Simulation summary

Calculations on TlAuI2Br6 (space group P-1) with r²SCAN+rVV10 yield a field gradient Vzz (Tl) of -6.95 ×10²¹ V/m², a field gradient Vzz (I) of 165 ×10²¹ V/m², a field gradient's asymmetry (I) of 0.06, a quadrupole coupling size (I) of 2751 MHz and a highest NQR line (I) of 825 MHz.
Calculations on NaIO3 (space group P6_3) with r2SCAN yield a lowest optical phonon at the zone centre (negative if imaginary) of 87.15 cm⁻¹, a mean lattice thermal conductivity at 300 K of 1.706 W/(m K), a lattice thermal conductivity across the c axis at 300 K of 1.758 W/(m K) and a mean lattice thermal conductivity at 300 K with a single isotope of each element of 1.707 W/(m K).
With r2SCAN, we obtain for SnZnSc (space group P6_3/mmc) a wavelength (dip in reflectance) of 490 nm and a reflectance (dip in reflectance) of 49 %.
Calculations on SnCa5Se6 (space group C2/m) with r²SCAN+rVV10 yield a mean electron effective mass of 0.43 electron masses.
Calculations on PaInTlCl6 (space group P-31c) with r²SCAN+rVV10 yield a volume of 33.9 Å³ per atom.
With HSE06+BSE, we obtain for C2HgN2O2 (space group Cmce) (at 1.5 GPa) a binding energy of the lowest direct exciton of 1.483 eV and a refractive index at 589 nm with excitons of 1.964.
With r2SCAN, we obtain for the (112) surface of tetrarooseveltite (BiAsO4) a surface energy of 0.71 J/m².
Calculations on the (001) surface of Cu3Nb2O8 (space group P-1) (ending in half a plane of Cu over O, from the bulk band edges) with r2SCAN yield a surface electron affinity of 6.00 eV.
Calculations on Ni2BaF6 (space group P-31m) with r²SCAN+U yield a highest phonon frequency of 486 cm-1 and a highest longitudinal phonon frequency at gamma of 486 cm-1.
With r2SCAN, we obtain for ZrSc3 (space group Imm2) a mean interband ε2 from 800 to 2500 nm of 30.
Calculations on Se-site N (N_Se) in stannite-type ZnCu2GeSe4 (defect formation energy minimized over growth conditions) with r²SCAN with HSE06 band edges (remark: further charges may be stable) yield a formation energy with Fermi level at valence band top (charge 0) of 2.77 eV and a formation energy with Fermi level at valence band top (charge -1) of 2.94 eV.
With r2SCAN, we obtain for Ta2Pt3S8 (space group Pbam) an electron Frohlich coupling of 0.380, an electron polaron binding of 6.6 meV, an electron polaron mass of 0.58 m_e, a hole Frohlich coupling of 0.662, a hole polaron binding of 12 meV and a hole polaron mass of 2.2 m_e.
With r2SCAN, we obtain for PbSnAs2O8 (space group C2/m) a theoretical least direct gap of 3.63 eV and a theoretical band gap with spin-orbit coupling of 3.43 eV.
Experimentally, AuAgCs2Cl6 (I4/mmm) has a volume of 29.98 Å³/atom (diffraction). With r²SCAN+rVV10, we obtain for AuAgCs2Cl6 (space group I4/mmm) a volume of 28.4 Å³ per atom.
Calculations on IrMg3O6 (space group R-3) with r2SCAN yield a nearest neighbours (Ir–O) of 1.92 Å and a nearest neighbours (Mg–O) of 2.02 Å.
With r2SCAN, we obtain for Pd2RhSc8 (space group C2/m) a field gradient Vzz (Rh) of -6.74 ×10²¹ V/m², a field gradient's asymmetry (Rh) of 0.53, a field gradient Vzz (Pd) of -8.08 ×10²¹ V/m², a field gradient's asymmetry (Pd) of 0.35, a quadrupole coupling size (Pd) of 129 MHz and a highest NQR line (Pd) of 37.8 MHz.
Calculations on the PdCo(010) surface (space group Cmcm) (Pd-terminated, with Co beneath) with r2SCAN yield a moment within spheres of topmost atoms (Pd) of 0.34 μB and a moment within spheres of topmost atoms (Co) of 2.16 μB.
Calculations on BaNpO4(OH)·H2O (space group P-1) with r2SCAN yield a hole mass (at 18° from a) of 2.9 m_e, a hole mass (at 12° from [01−1]) of 6.7 m_e and a hole mass (at 20° from [011]) of 8.2 m_e.
With PBEsol, we obtain for TiCu3 (space group Pm-3m) (remark: without LO-TO splitting) a highest zone-center phonon frequency of 239 cm⁻¹.
With PBE0-1/3, we obtain for ordered Ir2Te1.25S1.75 (space group P1) ((001) biaxial strain, ε = -1.2%) a theoretical smallest direct gap of 1.706 eV and a median energy of the optical transitions of 4.684 eV.
Calculations on AlGaIn3Sb5 (space group R3m) (shear strain of +1.5% between the [0001] and [1-100] directions) with PBEsol yield a lowest optical phonon at the zone centre (negative if imaginary) of 26.23 cm⁻¹.
With r2SCAN, we obtain for PtPd4Sr (space group Cmmm) an electrons per atom (filled shells, Pd 4d) of 9.4, a band centre from the Fermi level (filled shells, Pd 4d) of -2.54 eV, an electrons per atom (filled shells, Pt 5d) of 9.1 and a band centre from the Fermi level (filled shells, Pt 5d) of -2.86 eV.
With r²SCAN+U+rVV10 shifted to the HSE06 gap, we obtain for V3SBr4Cl3 (space group Cm) a refractive index at long wavelengths of 2.18, an electronic permittivity of 4.77, a refractive index at 589 nm of 2.36, a birefringence at long wavelengths of 0.241, a birefringence at 589 nm of 0.421 and an onset of direct absorption at 1 per μm of 2.40 eV.
With r2SCAN, we obtain for Cr3GaSe6 (space group P3m1) a net magnetic moment of 0.89 μB per atom.